Crystal, Space group, Case, experimental value, Method, Remark, Result
LaPdP, "P63/mmc, #194", -, -, PET-OMat-S (machine-learned potential), -, volume 21.2 Å³/atom
RbLiU2S5, "I4/mcm, #140", -, -, r²SCAN, -, energy above hull 8 meV/atom; cohesive energy 4.88 eV/atom; density 5.79 g/cm³; formation energy with spin-orbit coupling -1.763 eV/atom
KHgSb, "P63/mmc, #194", -, -, HSE06 + spin-orbit coupling, -, "undoped Seebeck coefficient (a, 300 K) -264 μV/K; undoped Seebeck coefficient (a, 600 K) -160 μV/K; undoped Seebeck coefficient (a, 900 K) -129 μV/K"
double perovskite La2CoPtO6, -, -, "ordered moment 2.8 μB (monoclinic double perovskite, for Co, 12 K, neutron powder diffraction)", r²SCAN, -, shear modulus (Hill average) 50.00 GPa; Young's modulus (Hill average) 136.7 GPa; largest spin moment on one atom 2.550 μB; Poisson's ratio (Hill average) 0.367; longitudinal speed of sound in a polycrystal 5.353 km/s; transverse speed of sound in a polycrystal 2.454 km/s
BaGe7P12, "R-3, #148", holes, -, HSE06 + spin-orbit coupling, -, highest power factor over relaxation time (300 K) 12 ×10¹⁰ W/(m K² s); highest power factor over relaxation time (600 K) 30 ×10¹⁰ W/(m K² s); highest power factor over relaxation time (900 K) 41 ×10¹⁰ W/(m K² s)
TiSnPtS6, "P3m1, #156", -, -, r2SCAN+D3(BJ), -, hole mass (harmonic mean over directions) 1.459 m_e
NbV4Ir5, "P4/mmm, #123", -, -, r²SCAN, -, bulk modulus 275 GPa
PbIn2S4, Pnma, (201) surface, -, r²SCAN, -, surface energy 0.45 J/m2
Sc5Ni4In, P4/mmm, -, -, r²SCAN, -, plasma frequency 4.93 eV; rms Fermi velocity 4.92 ×10⁵ m/s; resistivity times mean free path 10.5 ×10⁻¹⁶ Ω m²; lowest plasma frequency 3.37 eV; highest plasma frequency 5.55 eV; resistivity times mean free path along best axis 8.67 ×10⁻¹⁶ Ω m²
hexagonal GaN(10-10) with a SrAu2O4(100) overlayer, -, -, -, r2SCAN+rVV10, -, work of separation 2.18 J/m²; shortest distance across 1.49 Å; interface dipole 0.52 eV
hexagonal CdSe(10-10) contacted by Nb3Si2(100), -, -, -, r2SCAN+rVV10 with HSE06 band edges, this method failed a lab check: a barrier's change between two metals on one substrate, electron barrier -0.21 eV; hole barrier 1.67 eV
P63/mmc Pt2B(0001) on Im-3m W(111), -, -, -, r2SCAN+rVV10, -, work of separation 4.41 J/m²; shortest distance across 2.53 Å; contact potential 1.17 eV
Ba3ZrTi2O9, "Amm2, #38", +0.5% biaxial strain in the (001) plane, -, evGW0@r2SCAN, -, computed smallest direct gap 3.980 eV
TaNbWSi6, "Fmm2, #42", -, -, PET-MAD-S 1.6 (machine-learned potential), -, bulk modulus 169 GPa
Sr2MgPtO6, "R-3, #148", -, -, r²SCAN, -, formation energy -2.11 eV/atom
BaZn3Sn4O12, "Im-3, #204", K(Ba) center, -, DD-RSH-CAM, -, transition level above valence band (+1/-1) 1.29 eV; transition level below conduction band (+1/-1) 2.82 eV
Y3Ni2Si2(1 0 0) slab, "Immm, #71", 6.0 Å film, -, HSE06, -, work function 3.39 eV
TaZnAl2, "I4/mmm, #139", -, -, SevenNet-l3i5 (machine-learned potential), -, shear modulus (Hill average) 38.01 GPa; Young's modulus (Hill average) 104.1 GPa; elastic constant C11 174.8 GPa; elastic constant C12 165.1 GPa; elastic constant C13 72.02 GPa; elastic constant C33 233.2 GPa
NaBaNpCl6, "P-31c, #163", -, -, r2SCAN+U, -, energy above hull 69 meV/atom; density 3.46 g/cm³
NdPdScTe3, "P21/m, #11", -, -, r2SCAN+rVV10, -, field gradient Vzz (Pd) 2.03 ×10²¹ V/m²; field gradient's asymmetry (Pd) 0.34; quadrupole coupling size (Pd) 32.3 MHz; highest NQR line (Pd) 9.50 MHz; field gradient Vzz (Sc) 0.64 ×10²¹ V/m²; field gradient's asymmetry (Sc) 0.94
YPdAg2, "Cmcm, #63", -, -, r²SCAN, -, unscreened plasma energy of free electrons 4.30 eV; least unscreened plasma energy over polarisations 3.01 eV; lowest plasmon 7.85 eV; plasmonic quality −ε1/ε2 at 633 nm 0.53; sunlight absorbed by an opaque piece 38 %; daylight through a 10 nm film 35 %
LaMnGaO5, "Pbam, #55", -, -, r2SCAN+U, -, mean Bader basin volume (La) 17.3 Å³; mean Bader basin volume (Mn) 6.7 Å³; mean Bader basin volume (Ga) 8.3 Å³; mean Bader basin volume (O) 12.6 Å³
Ti2Ni2Sn, "Cmmm, #65", -, -, r²SCAN, -, mean interband ε2 from 800 to 2500 nm 33
Cu2Sb2Se5, "C2/m, #12", -, -, r2SCAN+rVV10, -, interband ε2 (3 eV) 14; interband ε2 (5 eV) 6.5
NaNbON, "Pbcm, #57", -, -, HSE06, -, computed band gap 0.00 eV
VAg, "P4/nmm, #129", -, -, HISS, -, computed band gap 0.00 eV
fcc iridium, -, isolated V solute atom, -, r²SCAN, it replaces Ir, heat of solution from its element -2.07 eV; heat of solution at saturation 0.14 eV; change of volume -1.5 Å³ per solute atom
CuGeNbO5, Pca21, no spin, -, r²SCAN, -, volume 10.8 Å³/atom
"non-crystalline Se-Ge-As (12 at.% Ge and 5 at.% As, balance Se)", -, -, -, r2SCAN with HSE06's shift, a learned potential made the glass, refractive index at 1550 nm 2.607
Nb6MoRu, I4/mmm, -, -, r2SCAN+rVV10, -, net magnetic moment 0.00 μB/atom
VO(PO4) (oxovanadium(V) phosphate), "C2/m, #12", -, -, r2SCAN and r2SCAN+rVV10, -, highest polar longitudinal frequency 1191 cm-1
Ba3LaInS6, "R-3c, #167", at 300 K, -, r2SCAN+rVV10, -, cubic forces at classical thermal displacements percent of harmonic 18; four phonon percent of heat carrying phonons scattering 4; tunnelling percent of conductivity 12